First-principles data

## cubic TmAu(110) on top of cubic CsBr(110)
r2SCAN+rVV10 results
remark: this method failed a lab check: work of separation
work of separation: 0.50 J m⁻²

## NbV2Ga2 in C2/m
r²SCAN results
ρλ along the worst axis: 26.3 ×10⁻¹⁶ Ω m²

## cubic WMn in Pm-3m, #221
r²SCAN results
maximum local magnetic moment: 2.24 μB
net magnetization: 0.56 T
magnitude of the spin polarisation P at the Fermi energy: 62 %
FM stabilisation energy against the most favourable competing order: 38.3 meV per magnetic atom

## orthorhombic PbCd2O4 in Imma, #74
HSE results
mean atomic volume: 14.7 A^3/atom

## orthorhombic MgZn2SSe2 in Imm2, #44
HSE results
calculated energy gap: 2.87 eV

## monoclinic Tl3S2(10-2) in Pm, #6
r2SCAN+rVV10 results
specific surface energy: 0.33 J m⁻²

## orthorhombic SrThBr6 in Pmma, #51, yttrium substituting for thorium (YTh)
DD-RSH-CAM results
remark: further charges may be stable
(−/0) charge transition level above the VBM: 0.98 eV
(−/0) charge transition level below the CBM: 3.86 eV

## tetragonal Ca2ScNi3As4 in P-4m2, #115
r²SCAN results
Drude plasma energy ħΩ_p: 2.75 eV
vF,rms: 3.64 ×10⁵ m/s
product of resistivity and mean free path: 27.8 ×10⁻¹⁶ Ω m²
lowest Drude plasma frequency: 1.14 eV
maximum plasma frequency: 3.27 eV
product of resistivity and electron mean free path along the most favourable axis: 20.5 ×10⁻¹⁶ Ω m²

## Ag2ZnSnTeS3 in Cm
r²SCAN results
r²SCAN energy gap without spin-orbit interaction: 0.36 eV

## chalcopyrite AgInTe2
r²SCAN results
mean atomic volume: 34.1 A^3/atom
lab value: volume = 33.02 Å³/atom (diffraction)

## orthorhombic Mn3Ni5 in Cmmm, #65
r²SCAN results
elastic tensor component C11: 258 GPa
elastic tensor component C12: 131 GPa
elastic tensor component C13: 138 GPa
elastic tensor component C22: 237 GPa
elastic tensor component C23: 123 GPa
elastic tensor component C33: 230 GPa

## orthorhombic Rb2LiSrBr5 in Cmc21, #36
r2SCAN+rVV10 results
lithium electric field gradient (Vzz): 0.116 ×10²¹ V/m²
η of the EFG at Li: 0.36
abs(CQ) for Li: 0.112 MHz
highest Li NQR frequency: 0.057 MHz
strontium electric field gradient (Vzz): 2.90 ×10²¹ V/m²
η of the EFG at Sr: 0.91

## tetragonal TiAu in P4/mmm, #123
r²SCAN results
absorptive part of the interband relative permittivity at 3 eV: 9.3
absorptive part of the interband relative permittivity at 5 eV: 10

## rhombohedral Ce2SnAt2 in R-3m, #166
r2SCAN+rVV10 results
calculated energy gap: 0.45 eV

## monoclinic Ba2Cu2ZrSe5 in C2/m, #12
r2SCAN+rVV10 results
shear modulus: 29.4 GPa
Young modulus: 74.5 GPa
negative ratio of transverse to axial strain: 0.27
ρ: 5.98 g/cm^3
K: 53.4 GPa
elastic anisotropy index Aᵁ: 0.51

## tetragonal BiF5 in I4/m, #87
HSE results
calculated smallest valence-to-conduction band separation at the same k-point: 4.44 eV
bandgap calculated with spin–orbit coupling (SOC): 4.15 eV
calculated direct band gap with SOC: 4.46 eV